Laboratory data

NaNiO2 (C2/m, 8 atoms per cell, diffraction) was studied experimentally, and its unit-cell volume equals 79.82 Å³.

Ba3SrTa2O9 (P63/m, Z = 2, diffraction) was studied experimentally, and its unit-cell volume equals 490.6 Å³.

Ba3InAs3 (Pnma, 28 atoms per cell, diffraction) was studied experimentally, and its unit-cell volume equals 920.1 Å³.

BaZrO3 (cubic perovskite, Pm-3m, Z = 1) was studied experimentally, and its unit-cell volume equals 73.72 Å³.

Ba2As2S5 (Pca21, 72 atoms per cell, diffraction) was studied experimentally, and its unit-cell volume equals 1918 Å³.

BiIO (P4/nmm, Z = 2, 295 K, diffraction) was studied experimentally, and its unit-cell volume equals 146 Å³.

As measured, MgP2H16C5Cl2O9 (P-1, Z = 2, 120 K, diffraction) is found to have a unit-cell volume of 722.4 Å³.

Rb2CO3 (Pnma, Z = 4, diffraction) was studied experimentally, and its unit-cell volume equals 459.2 Å³.

As measured, SrSm2Al2O7 (I4/mmm, Z = 2, X-ray diffraction) is found to have a unit-cell volume of 275.1 Å³.

Co2TaAl (L2_1, Fm-3m, 16 atoms per cell) was studied experimentally, and its unit-cell volume equals 208.5 Å³.

As measured, I (Cmce, 8 atoms per cell, 293 K, selected crystallographic value) is found to have a unit-cell volume of 341 Å³.

LaFe4P12 (Im-3, Z = 2, powder) was studied experimentally, and its unit-cell volume equals 480.3 Å³.

As measured, Li2CaSi (Pmmn, Z = 2, 295 K, X-ray diffraction) is found to have a unit-cell volume of 168.6 Å³.

KTbS2 (R-3m, hexagonal axes, 12 atoms per cell, 295 K, diffraction) was studied experimentally, and its unit-cell volume equals 311.2 Å³.

As measured, BaAl2Te4 (P4/nbm, 14 atoms per cell, diffraction) is found to have a unit-cell volume of 486.8 Å³.

As measured, MnMoO4 (C2/m, Z = 8, diffraction) is found to have a unit-cell volume of 683.1 Å³.

As measured, La2Cu2O5 (Pbam, Z = 2, diffraction) is found to have a unit-cell volume of 225.6 Å³.

As measured, C3H5O2NCl (P-1, Z = 2, 296 K, diffraction) is found to have a unit-cell volume of 236.2 Å³.

Sc2(SO4)3 (R-3, hexagonal axes, 102 atoms per cell) was studied experimentally, and its unit-cell volume equals 1465 Å³.

EuMnBi2 (tetragonal SrZnBi2 (SrMnBi2) structure type, I4/mmm, Z = 4, 173 K, single crystal x-ray diffraction) was studied experimentally, and its unit-cell volume equals 461.1 Å³.

As measured, Tm4Ir7Ge6 (U4Re7Si6 type, Im-3m, Z = 2) is found to have a unit-cell volume of 566.2 Å³.

Cu2ZnSnSe4 (stannite, I-42m, 16 atoms per cell, 300 K) was studied experimentally, and its unit-cell volume equals 366.9 Å³.

PbGe4O9 (P321, Z = 3, X-ray powder diffraction) was studied experimentally, and its unit-cell volume equals 535.5 Å³.

As measured, CdO (Fm-3m, 8 atoms per cell, diffraction) is found to have a unit-cell volume of 103.6 Å³.

BaSe (Fm-3m, 8 atoms per cell, diffraction) was studied experimentally, and its unit-cell volume equals 287.5 Å³.

V6Ga5 (Ti6Sn5 type, P63/mmc, Z = 2) was studied experimentally, and its unit-cell volume equals 319.8 Å³.

CH (P21/c, 24 atoms per cell, 296 K, diffraction) was studied experimentally, and its unit-cell volume equals 204.3 Å³.

As measured, Cs4Ba(PO3)6 (P31c, 58 atoms per cell) is found to have a unit-cell volume of 1053 Å³.

As measured, LiH3CO3 (Pna21, Z = 4, single crystal, 290 K, single-crystal X-ray diffraction) is found to have a unit-cell volume of 314.4 Å³.

As measured, TiO2 (anatase, I41/amd, 12 atoms per cell) is found to have a unit-cell volume of 136.6 Å³.

As measured, C4H3 (P21/c, 56 atoms per cell, 293 K, diffraction) is found to have a unit-cell volume of 562.9 Å³.

As measured, Pr3ReO8 (P21/c, Z = 4, diffraction) is found to have a unit-cell volume of 640.9 Å³.